Calculated properties

- CdI2-type hafnium diselenide, 2D form, 1 layer: DFT-LDA cleavage energy 0.23 J m-2
- monoclinic Be2(BO3)(OH) (space group P2_1): r²SCAN+rVV10 cell volume per atom 8.1 Å³/atom; vs experiment: Be2(BO3)(OH) (Pbca): volume 8.25 Å³/atom (diffraction)
- rock-salt potassium fluoride: GGA-PBEsol unit-cell edge length a 5.290 Å, ρ 2.607 g/cm³, mean nearest-neighbour (NN) spacing 2.645 Å, K–neighbour distance averaged over the 6 closest atoms 2.645 Å; vs experiment: a = 5.328 Å (rocksalt), density 2.48 g/cm³ (cubic, 298 K)
- Cu (space group Fm-3m), at 3 GPa: PW91 D(E) averaged from about 0.2 eV below to about 0.2 eV above EF 0.299 states/eV per atom, mean magnitude of the group velocity on the Fermi surface 11.03 10⁵ m/s, direction-averaged Drude plasma frequency 9.026 eV, orientation-averaged ρλ product 6.695 10⁻¹⁶ Ω m²; vs experiment: Cu (Fm-3m) at ambient pressure: plasma energy 8.8 eV (Drude fit to optical data)
- rock-salt scandium monosulfide, +2% biaxial strain in the (111) plane: GGA-PBEsol cell volume per atom 17.4 Å³/atom; vs experiment: unstrained ScS (Fm-3m): volume 17.23 Å³/atom (diffraction)
- GdSbBr6 (space group R3): r²SCAN+rVV10 (remark: the magnetic order is undecided) net magnetic moment μ 0.88 μB per atom
- tetragonal rubidium silver telluride (RbAgTe) (space group P4/nmm): r²SCAN+rVV10 net magnetic moment μ 0.00 μB per atom
- monoclinic MnO(OH) (manganese(III) oxyhydroxide) (space group P2_1): r²SCAN+rVV10 largest site-resolved magnetic moment 3.18 μ_B, saturation magnetic polarisation Js 0.00 T, energetic preference for ferromagnetism over the lowest-lying alternative ordering -31 meV per magnetic atom
- rhombohedral potassium lanthanum telluride (KLaTe2) (space group R-3m): GW (G0W0 from PBEsol) calculated direct band gap 3.147 eV
- rhombohedral sodium tantalum nitride (NaTaN2) (space group R-3m): HSE06 hybrid DFT calculated smallest direct gap 2.93 eV
- ZnO (space group F-43m), -0.75% biaxial strain in the (001) plane: Tersoff (force field) strain energy Es 0.762 meV/atom, average of the two in-plane principal stresses (tension taken as positive) -1.439 GPa
- orthorhombic cesium sodium gold oxide (CsNa2AuO2) (space group Pnnm): r2SCAN meta-GGA ρ 5.67 g/cm³, decomposition energy (negative if stable) -2 meV/atom, E_coh per atom 3.17 eV/atom
- NiAs-type PtSb: optB88-vdW cell volume per atom 21.7 Å³/atom; vs experiment: volume 20.20 Å³/atom (diffraction)
- tetragonal CuAlGeSe4 (space group I-4), +1% biaxial strain in the (100) plane: GGA-PBEsol calculated E_gap 0.91 eV; vs experiment: unstrained CuAlGeSe4 (tetragonal): band gap 2.25 eV
- monoclinic MnB2O4 (space group C2/c), start: r²SCAN: spin-polarised G0W0 from r²SCAN (with PBEsol+U's spin-orbit coupling added) Eg (r²SCAN+G₀W₀+SOC) 7.09 eV, exchange splitting of the conduction band edge from G0W0 on top of r2SCAN including spin-orbit coupling 0.00 eV, position of the lowest empty d state relative to the CBM from r²SCAN-based G₀W₀ with spin-orbit coupling 0.00 eV
- hexagonal CaCuZn4 intermetallic (space group P-6m2): r²SCAN, for the best-conducting or the mean polarisation lowest plasmon energy (best-conducting or mean polarization) 11.72 eV
- TaAl (space group Pm-3m): GGA-PBE (remark: doubtful) mean magnitude of the group velocity on the Fermi surface 4.558 10⁵ m/s
- NaTl2LaF6 (space group C2/c): r²SCAN+rVV10 cell volume per atom 17.7 Å³/atom
- rhombohedral manganese titanium molybdenum oxide (Mn2TiMoO6) (space group R3): r²SCAN+U (remark: the magnetic order is undecided) largest site-resolved magnetic moment 4.16 μ_B, saturation magnetic polarisation Js 0.00 T, energetic preference for ferromagnetism over the lowest-lying alternative ordering -49.9 meV per magnetic atom
- monoclinic W3S5Se (space group Cm), 2D form, 2 layers: PBE+D3(BJ) calculated direct band gap 1.548 eV
- orthorhombic BaZn5 intermetallic (space group Cmcm): r2SCAN meta-GGA net magnetic moment μ 0.00 μB per atom
- CaCAs2 (space group R-3m): GGA-PBEsol (remark: doubtful) conduction-band effective mass 0.93 m0
- tetragonal TiNb3 intermetallic (space group P4/mmm): GGA-PBEsol (remark: without LO-TO splitting) top zone-centre optical mode 236 cm^-1
- orthorhombic SrPr4Pt5 intermetallic (space group Cmcm): r2SCAN meta-GGA majority-minus-minority spin polarisation of the current 0.0 %, plasma frequency anisotropy (ωp,max − ωp,min) 3.09 eV